Simulation summary

Q: What does LDA give for AgNCO (P21/m) ((001) plane strained biaxially by +2%)?
A: The mean atomic volume is 13.6 Å^3/atom.
When unstrained AgNCO (P21/m) is measured, the volume is 14.89 Å³/atom (diffraction).

Task: estimate the EAM (force field) result for Pd4Au3 (Immm).
Answer: mean atomic volume 15.7 Å^3/atom

Q: What does rVV10 give for Mg4IrAuSn2 (P-6m2)?
A: The mean atomic volume is 20.9 Å^3/atom.

Q: What does r²SCAN+rVV10 give for beta-GaS?
A: The mean atomic volume is 21.5 Å^3/atom.
As measured, it has a volume of 21.57 Å³/atom (diffraction).